First-principles data

* Rb2LaNpS4 (space group P2/m): r²SCAN+rVV10 convex hull distance ΔE_hull 1 meV/atom, cohesive energy (E_coh) 4.94 eV per atom, D_calc 4.74 g/cm^3, E_form (SOC) -2.009 eV per atom
* Ag2NiRhO4 (space group P2/m): r²SCAN+U maximum ρλ over the transport axes 42.4 ×10⁻¹⁶ Ω m², degree of spin polarization of the current 100 %
* lutetium tetraboride (space group P4/mbm): r²SCAN ħω_p (intraband, unscreened) 3.58 eV, unscreened plasma energy (minimum over polarisation directions) 2.99 eV, lowest-energy plasmon 2.37 eV, transparency bandwidth above the plasmon resonance 0.00 eV, fraction of incident sunlight absorbed by an opaque specimen 50 %, daylight transmittance of a 10 nm film 51 %
* BaCuScTe3 (space group Cmcm), electrons: r²SCAN + SOC (remark: The undoped crystal's own electrons and holes change the coefficient by 10 μV/K or more up to 10¹⁸ per cm³ at 300 K, up to 10¹⁹ at 600 K and up to 10²⁰ at 900 K, and the second set's often at heavier doping and lower temperature too. Those values, of which some even have their sign reversed, hang on the gap, and on giving electrons and holes the same relaxation time. r2SCAN usually makes a gap too narrow. HSE06 gives these bands a gap of 0.60 eV) Seebeck coefficient S at T = 900 K and doping concentration 1e+18 cm⁻³ 27 uV/K, Seebeck coefficient S at T = 900 K and doping concentration 1e+19 cm⁻³ -80 uV/K, Seebeck coefficient S at T = 900 K and doping concentration 1e+20 cm⁻³ -203 uV/K, Seebeck coefficient S at T = 900 K and doping concentration 1e+21 cm⁻³ -80 uV/K
* CsUNbO6 (space group P2_1/c): r²SCAN + SOC spin splitting of the valence band 0.00 meV, valence-band spin-splitting constant 0.00 eV Å, conduction band spin-splitting energy 0.00 meV, linear spin-splitting coefficient of the conduction band 0.00 eV Å
* B11 TiAg (space group P4/nmm): r²SCAN formation energy -0.1 eV per atom; vs experimental value: formation enthalpy -3.199 kJ/mol (powder, direct synthesis calorimetry)
* double perovskite Sr2SmSbO6, nitrogen incorporated on the oxygen sublattice, site 4e at 0.27 0.69 0.04: r²SCAN with HSE06 band edges zero-phonon transition energy for electron capture by the q = 0 defect 3.16 eV, E_rel (e⁻ capture at q = 0) 1.09 eV, mean energy of the phonons coupled to electron capture by a center of charge 0 52 meV, Huang–Rhys factor S (lower bound, electron capture, q = 0) 21.0, classical barrier for nonradiative electron capture in the 0 charge state 0.98 eV, emission peak energy for radiative electron capture in charge state 0 2.07 eV
* Zr4W (space group I4/m): PET-OMat-S (machine-learned potential) lowest zone-center optical phonon frequency (negative if imaginary) 68.69 1/cm